Simulation summary

crystal, symmetry, system, functional, remark, result, lab value
ordered GaTe0.5S0.5, No. 186, -, DD-r2SCANH, -, calculated smallest direct gap 1.791 eV, -
Pb2Sn6Se7S, Cm, +2% biaxial strain in the (010) plane, r2SCAN+rVV10, -, calculated smallest direct gap 0.767 eV, -
Pb2HfZrO6, No. 146, -, B3LYP, -, calculated smallest direct gap 5.251 eV, -
InGa3Al3As7, No. 160, -, DFT (r2SCAN), -, calculated smallest direct gap 0.850 eV, -
SnZnSSe, No. 156, +1% equibiaxial strain in (0001), GW (G₀W₀@PBEsol), -, calculated smallest direct gap 1.462 eV, -
PbSnSSe, No. 25, -, DFT (LDA), -, calculated smallest direct gap 0.531 eV, -
MoTe2, No. 187, pressure: 2 GPa, DSH, -, calculated smallest direct gap 1.462 eV; median energy of the optical transitions 3.708 eV, MoTe2 (P63/mmc) at ambient pressure: smallest direct gap = 1.03 eV (room-temperature photoluminescence)
CuInSTe, No. 9, "(010) face, 4.1 Å thick film", HSE03, -, calculated smallest direct gap 2.065 eV, -
CsRbV2N4, F-43m, +2% uniaxial strain along [110], DFT (r2SCAN), -, calculated smallest direct gap 0.733 eV, -
Pb2HfSnO6, No. 123, -, hybrid DFT (HSE06), -, calculated smallest direct gap 3.653 eV, -
BiSF, No. 156, -, r2SCANh, -, calculated smallest direct gap 2.302 eV; median energy of the optical transitions 5.398 eV, -
LaBiO2Cl2, No. 99, -, r2SCAN-L, -, calculated smallest direct gap 2.936 eV, -
Cd2InVAs4, No. 82, -, hybrid DFT (HSE06), "doubtful: the k-points may have missed a band edge, or a crossing of bands", calculated smallest direct gap 0.987 eV, -
GeI3F, No. 62, pressure: 4.5 GPa, PBE0, -, calculated smallest direct gap 3.329 eV, -
B2PAs, No. 122, "(110) face, 11.5 Å thick film", GLLB-SC, -, calculated smallest direct gap 1.422 eV, -
KLuO2, P63/mmc, at 10 GPa, PBEsol0, -, calculated smallest direct gap 6.644 eV, -